Simulation summary

Q: What does r2SCAN+rVV10 give for Ba(SeH)I (P212121)?
A: The V/N is 28.9 Å³ per atom.

Q: What does HSE give for orthorhombic Cu2ZrOI4 (Immm)?
A: The theoretical minimum direct band gap is 1.04 eV.

Task: estimate the r2SCAN+rVV10, from the elastic constants result for Hg4CdO5 (C2).
Answer: compressional wave speed in the polycrystal 2.80 km/s, polycrystalline shear wave velocity vs 1.36 km/s and ΘD (elastic) 180 K

Task: estimate the r2SCAN+D3(BJ) result for an isolated sheet of hexagonal InTe (P63/mmc) (1-layer-thick film).
Answer: energy of cleavage 0.23 J m⁻²

Q: What does HSE give for tetragonal KNa2AgBr4 (I-4m2)?
A: The theoretical Eg is 3.42 eV.

Task: estimate the GGA-PBEsol result for NaCl-type KBr.
Answer: V/N 35.2 Å³ per atom
Measurements on it find a volume of 35.94 Å³/atom (diffraction).

Q: What does r2SCAN+U give for CsVP2O7 (P21/c)?
A: The E_f is -2.60 eV atom⁻¹.

Task: estimate the r²SCAN result for tetragonal Pd5TlAs (P4/mmm).
Answer: hyperbolic bandwidth 0.00 eV, C*ab 8, L* colour parameter 84, colour coordinate a* -3, CIELAB b* 8 and smallest eigenvalue of the plasma frequency tensor 3.03 eV

Q: What does GGA-PBE give for tetragonal TlS (I4/mcm)?
A: The magnetization M is 0.00 μB/atom.

Task: estimate the r²SCAN result for tetragonal SrLaTi2O6 (I-42m).
Answer: density 5.77 g/cm^3, decomposition energy (negative if stable) -12 meV per atom, E_coh per atom 6.73 eV atom⁻¹ and density of states at the Fermi level 0.29 per eV per atom

Q: What does HSE give for orthorhombic GaSbO4 (P21212)?
A: The theoretical Eg is 3.41 eV.

Q: What does r²SCAN give for NaInO2 (P63/mmc)?
A: The effective mass of electrons is 0.27 m₀.

Q: What does GGA-PBEsol give for hcp Lu (remark: doubtful)?
A: The DOS within ~0.2 eV of EF is 1.629 states/eV per atom.

Task: estimate the rev-vdW-DF2 result for rhombohedral Cd2ZnTe3 (R3m).
Answer: V/N 33.1 Å³ per atom

Q: What does HSE06@PBE give for rutile SnO2 (biaxial ε∥ = -1%, (001) plane)?
A: The theoretical Eg is 2.83 eV.
Measurements on SnO2 (P42/mnm) find a band gap of 3.6 eV (n-type).

Task: estimate the r2SCAN+rVV10 result for monoclinic SrS4O13 (C2/c).
Answer: V/N 15.2 Å³ per atom

Q: What does r2SCAN+U give for tetragonal CaCo2O4 (I41/a)?
A: The V/N is 11.1 Å³ per atom.

Task: estimate the r²SCAN result for rhombohedral Ni3Cu (R-3m) (remark: the magnetic order is undecided).
Answer: magnetization M 0.51 μB/atom

Task: estimate the r²SCAN result for N-phase NaNbO3.
Answer: static dielectric constant ε0 39.7
Experimentally, NaNbO3 (perovskite, Pbcm) has a static permittivity of 350.

Q: What does PBEsol with the coupling to phonons give for NbMoN (P4/nmm)?
A: The electronic heat capacity coefficient γel is 2.64 mJ/(mol K²).

Q: What does VASP (PBEsol) give for 4H-SiC with aluminum and tin doping concentrations of 10^18.8 and 10^17.2 cm^-3, respectively, grown at 1950 °C, an anion share of 0.4 and a hydrogen pressure of 10^−1 bar (remark: hydrogen from H2 or its compound with the anion, whichever gives it the lower chemical potential; in holes, at the solubility limit)?
A: The base-10 logarithm of the doping limit per cm³ is 20.34.

Task: estimate the GGA-PBEsol result for B2 YCu.
Answer: V/N 20.1 Å³ per atom

Q: What does r2SCAN+rVV10 give for hexagonal TlYS2 (P63/mmc)?
A: The E_f is -1.74 eV atom⁻¹.

Q: What does GGA-PBEsol give for half-Heusler LuPdSb (F-43m)?
A: The V/N is 22.2 Å³ per atom.